InAl5SbAs5 [P3m1], pressure: 2 GPa by PBEsol -> cell volume per atom 24.0 Å^3/atom
cubic gallium arsenide, copper-for-gallium substitution adjacent to a silicon-for-arsenic substitution by HSE06 (remark: Cu_Ga–Si_As can rearrange into a lower defect; shallow levels aren't counted) -> maximum stable defect charge q -1 e, lowest charge at which the defect is stable -3 e
Cu4SbP10 [R3m] by r²SCAN -> density of states at the Fermi energy 0.20 per eV per atom
La2Ni3CuGe4 [P-4m2] by r²SCAN -> R(450 nm) 39 %, R(550 nm) 44 %, R(633 nm) 43 %, R(650 nm) 45 %
Bi4STe5 [Cm], strained +0.75% in shear between [010] and [001] by HSEsol -> calculated E_gap 0.82 eV
mcbirneyite (copper(II) orthovanadate), rhenium-for-vanadium substitution, 1 out of 4 by HSE06 (remark: doubtful) -> calculated max. energy gap near E_F 0.724 eV; vs experiment: undoped Cu3V2O8 (P-1): band gap 2.18 eV (powder, diffuse reflectance)
Nd[B(OH)4](SO4)·2H2O [P21/m] by r2SCAN+rVV10 -> CB effective mass m_n* within the layers 0.57 m_0, electron DOS mass m_de 0.54 m_0, conduction band effective density of states N_c at 300 K 1e+19 cm⁻³, energy difference between the first and second conduction bands 0.53 eV, effective mass of holes 16 m_0, in-plane hole mass 14 m_0
BaAuSn [Imm2] by r²SCAN -> Sn 5p orbital occupancy per atom 3.5, normalized first moment of the occupied Sn 5p projected density of states about E_F -2.56 eV
Na4AgF5 [Immm], F vacancy, site 4j at 0.5 0 0.11 by r2SCAN with HSE06 band edges (remark: further charges may be stable) -> (+/0) CTL above the VBM 2.23 eV, donor ionization energy (+/0) 1.45 eV, acceptor ionization energy (0/-) 2.70 eV, (0/-) CTL below the CBM 0.98 eV
NbP (001) [I41md] deposited on MgSb2O6 (100) [P42/mnm] by r2SCAN+rVV10 with HSE06 band edges (remark: this method failed a lab check: a barrier's change between two metals on one substrate) -> Schottky barrier height for electrons -0.231 eV, Schottky barrier height for holes 3.50 eV
amorphous Mo57N24Zn19 by r²SCAN (remark: a learned potential made the glass; this method failed its lab check) -> κ_tot(300 K) 4.44 W/(m·K), κ_e at 300 K 3.76 W/(m·K), phononic thermal conductivity k_ph at 300 K 0.68 W/(m·K)
ScZrRuPt [F-43m], (001)-plane biaxial strain: +2% by HSE06 -> lowest optical-branch frequency at the BZ center (negative for an imaginary mode) 108.2 cm-1